First-principles data

Q: What does PBEsol+D3 give for Cd2PbS3 (I-4m2) (remark: doubtful)?
A: The directional harmonic mean hole mass ⟨1/mh*⟩⁻¹ is 0.476 m0.

Task: estimate the DFT (r2SCAN) result for K5V3F20 (potassium vanadium fluoride) (No. 2).
Answer: calculated density 2.99 g/cm^3, energy relative to competing phases 29 meV per atom and cohesive energy 4.32 eV/atom

Experimentally, TiH2 (Fm-3m) has a formation enthalpy of -144 kJ/mol (cubic, 298 K).
Q: What does DFT-PBEsol give for δ-titanium hydride (No. 225)?
A: The formation enthalpy is -0.61 eV/atom.

Q: What does DFT-PBEsol give for rock salt lutetium monosulfide (+1.5% biaxial strain in the (001) plane, other dimensions held)?
A: The phonon contribution to the basal-plane electrical resistivity at room temperature is 26.27 μΩ·cm, the e-ph resistivity at room temperature (I ∥ c) is 22.10 μΩ·cm, the electron-phonon coupling constant λ is 0.812 and the electronic MFP λe (T = 300 K) is 3.886 nm.

Q: What does DFT (r2SCAN) give for rhombohedral perovskite cesium germanium triiodide?
A: The formation enthalpy is -0.94 eV/atom.

Task: estimate the DFT (r2SCAN) result for U3Fe2C5 (uranium iron carbide) (No. 139).
Answer: formation enthalpy -0.16 eV/atom

Task: estimate the DFT (r2SCAN) result for Pr2AlCrO6 (praseodymium aluminum chromium oxide) (No. 148) (remark: 4f moments left out).
Answer: maximum local magnetic moment 2.36 μB, spontaneous magnetization 0.00 T and magnetic energy difference ΔE = E_other − EFM (lowest-energy other order) -5 meV per magnetic atom

Q: What does r2SCAN+rVV10 give for LiThSnSb (lithium thorium tin antimonide) (No. 129)?
A: The average volume per atom is 25.5 Å³/atom.

In experiments on KCrS2 (R-3m), the ordered moment is 3.04 μB (for Cr, by neutron scattering).
Q: What does r2SCAN+rVV10 give for potassium chromium disulfide (No. 166) (remark: the magnetic order is undecided)?
A: The maximum local magnetic moment is 2.83 μB, the spontaneous magnetization is 0.43 T and the magnetic energy difference ΔE = E_other − EFM (lowest-energy other order) is 0.0 meV per magnetic atom.

As measured, LiI (Fm-3m) has a volume of 27.00 Å³/atom (diffraction).
Q: What does DFT (r2SCAN) give for lithium iodide (No. 63) (remark: doubtful)?
A: The average volume per atom is 31.0 Å³/atom.

Q: What does GLLB-SC give for TiSiC2 (No. 156) (+1% uniaxial strain along [0001])?
A: The directional harmonic mean hole mass ⟨1/mh*⟩⁻¹ is 0.569 m0.

Q: What does DFT (r2SCAN) give for Ca4PdCd3 (P4/mmm)?
A: The calculated density is 4.81 g/cm^3, the energy relative to competing phases is 28 meV per atom, the cohesive energy is 2.39 eV/atom and the density of states at the Fermi level is 0.57 per eV per atom.

Task: estimate the hybrid DFT (HSE06) result for SrTiTeO6 (No. 149).
Answer: calculated minimum direct energy gap 4.49 eV

Q: What does DFT (r2SCAN) give for ScPt3H (scandium platinum hydride) (No. 221)?
A: The calculated density is 15.83 g/cm^3, the cohesive energy is 5.47 eV/atom and the density of states at the Fermi level is 0.036 per eV per atom.

Q: What does DFT-PBE give for chromium(II,III) fluoride (No. 65)?
A: The magnetization M is 0.00 μB per atom.

Q: What does r2SCAN+rVV10 give for rock salt manganese(II) sulfide?
A: The magnetization M is 0.00 μB per atom.

Task: estimate the r2SCAN with independent particles and HSE06's gap, where absorption reaches 1 per μm result for In2PO2N (No. 36) (remark: 0.46 eV above the gap).
Answer: absorption onset (α = 1 μm⁻¹) 1.71 eV

In the lab, ZnS (phase not stated) shows a density of 4.09 g/cm³ (298 K, CVD) and a cohesive energy of 3.18 eV per atom (bulk 3D crystal).
Q: What does DFT (r2SCAN) give for zinc sulphide (No. 31)?
A: The calculated density is 4.05 g/cm^3, the energy relative to competing phases is 30 meV per atom and the cohesive energy is 3.17 eV/atom.

Q: What does r2SCAN+rVV10 give for ReCoP (rhenium cobalt phosphide) (No. 62)?
A: The calculated density is 13.13 g/cm^3, the energy relative to competing phases is 74 meV per atom, the cohesive energy is 5.83 eV/atom and the density of states at the Fermi level is 0.36 per eV per atom.

Q: What does r2SCAN+rVV10 give for Sc2MoO6 (scandium molybdenum oxide) (No. 5)?
A: The magnetization M is 0.00 μB per atom.

Experiment gives WSBr4 (P21/c) a density of 5.06 g/cm³ (single crystal, X-ray density, X-ray diffraction).
Task: estimate the r2SCAN+D4 result for tungsten thiotetrabromide (No. 79).
Answer: calculated density 4.70 g/cm^3 and energy relative to competing phases 16 meV per atom

Task: estimate the RPBE result for NiAu2Sn (F-43m).
Answer: density of states within about 0.2 eV of the Fermi energy 0.569 states/eV per atom and average vF 6.082 10⁵ m/s

Task: estimate the DFT (r2SCAN) result for RuPO4 (No. 63).
Answer: formation enthalpy -1.73 eV/atom

Task: estimate the r2SCAN, of the electrons alone, at long wavelengths result for Li3Sc(BO3)2 (P1).
Answer: optical refractive index 1.734 and refractive index anisotropy (Δn) 0.079

Q: What does r2SCAN+rVV10 give for Ba3Pb4Te5Se2 (R3m)?
A: The calculated density is 6.71 g/cm^3, the energy relative to competing phases is 28 meV per atom and the cohesive energy is 3.88 eV/atom.

Q: What does r2SCAN+D4 give for BiHg3Se4Br (No. 186)?
A: The calculated density is 7.75 g/cm^3 and the energy relative to competing phases is 34 meV per atom.

Q: What does DFT-PBEsol give for ordered HgS0.5Te0.5 (No. 160)?
A: The softest optical mode frequency at q = 0 (negative if unstable) is 19.31 cm^-1.

Task: estimate the DFT (r2SCAN) result for Sr2RhTl7 (P4mm).
Answer: calculated density 9.48 g/cm^3, cohesive energy 2.57 eV/atom and density of states at the Fermi level 0.455 per eV per atom

Q: What does DFT-PBEsol give for Cu2O (Pn-3m)?
A: The softest optical mode frequency at q = 0 (negative if unstable) is 64.70 cm^-1 and the refractive index difference ne − no is 0.000.

Q: What does DFT-PBEsol give for Ti2PtAl (I4/mmm)?
A: The softest optical mode frequency at q = 0 (negative if unstable) is 137.4 cm^-1.

Task: estimate the r2SCANh result for Cu3Al2GaO6 (copper aluminum gallium oxide) (No. 12) (remark: doubtful: it includes the strain energy of another functional's geometry).
Answer: alloy formation enthalpy from the R-3m parent compounds CuGaO2 and CuAlO2 5.891 meV per atom

Task: estimate the hybrid DFT (HSE06) result for CsKMo2S6 (cesium potassium molybdenum sulfide) (No. 1).
Answer: calculated energy gap 2.20 eV